Computed values

Calculations on Co₃Pt₆Ni₂Pd (space group P1̄) with PBEsol yield a density of states within about 0.4 eV of the Fermi level of 1.263 states/eV per atom, a spin polarisation near the Fermi level of -57.05 %, a shear modulus (Hill average) of 111.5 GPa, a Young's modulus (Hill average) of 291.5 GPa, a highest zone-centre vibration of the computed cell of 253.2 cm⁻¹ and a largest spin moment on one atom of 1.969 μB. Calculations on FeWO4 (space group P-1) with r2SCAN+U yield a volume of 11.3 Å³ per atom. As measured, FeWO4 (P2/c) has a volume of 11.26 Å³/atom (diffraction). With r2SCAN, we obtain for MgLi₂SnS₄ (space group P4̄2m) (remark: doubtful) a mean electron effective mass of 0.32 electron masses. With HSE06, we obtain for NaOsAsO₆ (space group C2) a calculated band gap of 1.88 eV. Calculations on RbKAg₂Se₂ (space group P3̄m1) with optPBE-vdW yield a shear modulus (Hill average) of 16.32 GPa, a Young's modulus (Hill average) of 41.05 GPa, an elastic constant C11 of 71.44 GPa, an elastic constant C12 of 31.71 GPa, an elastic constant C13 of 12.86 GPa and an elastic constant C33 of 29.59 GPa. With r2SCAN, we obtain for Co₃Al₂Si₃ (space group P1̄) a magnetisation of 0.12 T and a spin polarisation at Fermi level of -18 %. Calculations on C₁₅H₁₃NO₇S (space group P1̄) with r2SCAN+rVV10 yield an energy above hull of 371 meV/atom, a cohesive energy of 4.93 eV/atom and a density of 1.62 g/cm³. With r2SCAN, we obtain for Cs₂AmO₄ (space group I4/mmm) an electron density of states mass of 8.6 m_e, an effective density of conduction states at 300 K of 6.4e+20 per cm³, a distance to the next conduction band of its spin of 0.20 eV, a hole mass of 4.9 m_e, a hole density of states mass of 7.0 m_e and an effective density of valence states at 300 K of 4.6e+20 per cm³. Calculations on an Y substitutional on Hf complexed with a La substitutional on Hf in monoclinic HfO₂ with HSE06 (remark: the host may rearrange around La_Hf–Y_Hf(0)) yield a transition level above valence band (0/-2) of 1.16 eV and a transition level below conduction band (0/-2) of 4.53 eV. Calculations on Cu₂SiSe₃ (space group Cmc2₁) with r2SCAN yield an energy above hull of 24 meV/atom, a cohesive energy of 3.69 eV/atom and a density of 5.24 g/cm³. In experiments on Cu2SiSe3 (β, monoclinic, Cc), the density is 5.237 g/cm³ (X-ray density). With r2SCAN+rVV10, we obtain for Sr₂PtSb₂ (space group C2/m) a states at Fermi level with spin-orbit coupling of 0.51 per eV per atom. Calculations on free carriers (electrons) in Ir₄Si₅ (space group P2₁/m) with r2SCAN + spin-orbit coupling (remark: The undoped crystal's own electrons and holes change the coefficient by 10 μV/K or more up to 10²¹ per cm³ at 300 K, up to 10²¹ at 600 K and up to 10²¹ at 900 K, and the second set's often at heavier doping and lower temperature too. Those values hang on the overlap, and on giving electrons and holes the same relaxation time. HSE06 gives these bands no gap) yield a Seebeck coefficient at 300 K (doping 1e+18 per cm³) of -1 μV/K, a Seebeck coefficient at 300 K (doping 1e+19 per cm³) of -1 μV/K, a Seebeck coefficient at 300 K (doping 1e+20 per cm³) of -1 μV/K and a Seebeck coefficient at 300 K (doping 1e+21 per cm³) of 0 μV/K. Calculations on Ra₄CmIr₃O₁₂ (space group C2/m) with r2SCAN yield a formation energy with spin-orbit coupling of -2.153 eV/atom. With HSEsol, we obtain for Ag₄SnGe₃P₄H₁₂I₈Br₄ (space group P1) a volume of 24.8 Å³ per atom. With r2SCAN, we obtain for La₂YAl₃ (space group Cmmm) a width of hyperbolic range of 0.00 eV and a mean interband ε2 from 800 to 2500 nm of 32. With r2SCAN, we obtain for the (1 0 1) facet of hardystonite (Ca₂ZnSi₂O₇) (terminated by O (out of 3 O), with Ca, 2 O (out of 3 O) and Si beneath) an outer atoms move out from slab middle (O) of 0.02 Å.